Simulation summary

formula & space group & case & functional & remark & result & observed \\
\hline
HfOS & P4/nmm & - & r2SCAN shifted to the HSE06 gap & - & theoretical onset above band gap 0.82 eV; onset of direct absorption at 10 per μm 3.66 eV; direct absorption at 589 nm 0.070 per μm; efficiency of an ideal solar cell 0.5 μm thick by direct absorption 8.6 % & - \\
ZrNb7 & R-3m, #166 & (21-31)-oriented surface & DFT (r2SCAN) & - & surface energy 2.18 J/m² & - \\
Y2Au2Zn & P4/mbm, #127 & - & DFT (r2SCAN) & - & field gradient Vzz (Y) 4.88 ×10²¹ V/m²; field gradient's asymmetry (Y) 0.47; field gradient Vzz (Zn) 4.27 ×10²¹ V/m²; field gradient's asymmetry (Zn) 0.00; quadrupole coupling size (Zn) 12.6 MHz; highest NQR line (Zn) 3.78 MHz & - \\
a-LaLuOxNy (La:Lu = 50:50, O:N = 87:13) & - & - & r2SCAN+rVV10 & a learned potential made the glass & harmonic heat capacity (500 K) 0.313 J/(g K); harmonic heat capacity (600 K) 0.320 J/(g K) & - \\
Ra3SrO4 & Cmmm, #65 & - & optPBE-vdW & - & theoretical band gap 1.99 eV & - \\
MgI2(0001) on top of SrBr2(110) & - & - & r2SCAN+rVV10 with HSE06 band edges & - & valence offset (film less substrate) 0.334 eV; conduction offset (film less substrate) -1.04 eV & - \\
Cu6GaO8Br & Fm-3m, #225 & - & DFT (r2SCAN) & - & electrons per atom (filled shells, Br 4p) 5.7; band centre from the valence band top (filled shells, Br 4p) -2.47 eV; electrons per atom (filled shells, O 2p) 5.0; band centre from the valence band top (filled shells, O 2p) -4.41 eV & - \\
CuIn3As2S2 & P-4m2, #115 & - & SevenNet-l3i5 (machine-learned potential) & - & shear modulus (Hill average) 22.76 GPa; Young's modulus (Hill average) 60.35 GPa; elastic constant C11 95.78 GPa; elastic constant C12 32.51 GPa; elastic constant C13 47.68 GPa; elastic constant C33 73.42 GPa & - \\
LaMg2Sn2 & P4/mmm, #123 & - & DFT (r2SCAN) & - & states at the Fermi level per eV per atom of its element (La 5d) 0.66; states at the Fermi level per eV per atom of its element (La 4f) 0.14; states at the Fermi level per eV per atom of its element (Sn 5s) 0.058; states at the Fermi level per eV per atom of its element (Sn 5p) 0.35 & - \\
RbHIF7 & P-1, #2 & - & DFT (r2SCAN) & - & energy above hull 0.0 meV/atom; cohesive energy 3.06 eV/atom; density 3.85 g/cm³; formation energy with spin-orbit coupling -2.002 eV/atom & - \\
Nb2VPd & P4/mmm & - & DFT (r2SCAN) & - & width of hyperbolic range 0.00 eV; mean interband ε2 from 800 to 2500 nm 47 & - \\
AgMg2AlTe4 & I-42m, #121 & Mg-on-Al antisite defect & r2SCAN+rVV10 with HSE06 band edges & - & transition level above valence band (0/-1) 0.17 eV; transition level below conduction band (0/-1) 2.51 eV & - \\
W5Si3 & I4/mcm, #140 & at 600 K & DFT (r2SCAN) & - & frequency below which heat is carried (50%) 74 cm-1; frequency below which heat is carried (90%) 176 cm-1 & - \\
wurtzite ZnS & - & S-on-Zn antisite defect & r2SCAN with HSE06 band edges & - & transition level above valence band (-1/-2) 2.16 eV; transition level below conduction band (-1/-2) 1.27 eV & - \\
FeIrCuZn & I-4m2, #119 & - & DFT (r2SCAN) & - & states at Fermi level with spin-orbit coupling 0.45 per eV per atom; cohesive energy with spin-orbit coupling 4.18 eV/atom & - \\
β-Ga2O3 & C2/m, #12 & complex of C substituting for O and Hf substituting for Ga & PBE0 & the host may rearrange around C_O–Hf_Ga(+3); the host may rearrange around C_O–Hf_Ga(+2) & transition level above valence band (+3/+2) 2.29 eV & - \\
GdAlO3 perovskite & Pnma & Cd substituting for Al, 1 in 8 & hybrid DFT (HSE06) & - & theoretical widest gap near the Fermi level 5.625 eV; net spin moment of the cell 57 μB; largest spin moment on one atom 6.939 μB & undoped GdAlO3 (Pnma): optical gap 7.08 eV (host exciton energy) \\
La3RhPd2InSn2 & Amm2, #38 & 119Sn Mössbauer resonance & DFT (r2SCAN) & - & isomer shift against CaSnO3 or SnO2 (Sn) 1.78 mm/s; quadrupole splitting (Sn) 0.96 mm/s; field gradient Vzz (Sn) 10.1 ×10²¹ V/m²; field gradient's asymmetry (Sn) 0.99 & - \\
AlInGa2S4Se2 & P1, #1 & +1.6% uniaxial strain along [010] & MACE-MPA-0 (machine-learned potential) & - & lowest optical phonon at the zone centre (negative if imaginary) 33.60 cm⁻¹ & - \\
TlCu2O2(SeO4)2 & C2/m, #12 & - & DFT (r2SCAN) & - & elastic constant (C44) 19.4 GPa; elastic constant (C55) 14.7 GPa; elastic constant (C66) 18.3 GPa; elastic constant (C15) 8.0 GPa; elastic constant (C25) 2.8 GPa; elastic constant (C35) 2.3 GPa & - \\
Ba3LaIr2O9 & C2/c & - & DFT (r2SCAN) & - & states at the Fermi level 0.29 per eV per atom & - \\
SrO2 & I4/mmm, #139 & -2% uniaxial strain along [100] & DFT (r2SCAN) & - & volume 13.8 Å³ per atom & unstrained SrO2 (I4/mmm): volume 13.76 Å³/atom (diffraction) \\
gamma-Ti3O5 & C2/c & - & r2SCAN+U & - & Curie Weiss temperature 55 K & - \\
Ti3Mo3Ge2Si & P-62m, #189 & - & DFT (r2SCAN) & - & nearest neighbours (Mo–Si) 2.45 Å; nearest neighbours (Mo–Ge) 2.63 Å; nearest neighbours (Ti–Si) 2.67 Å & - \\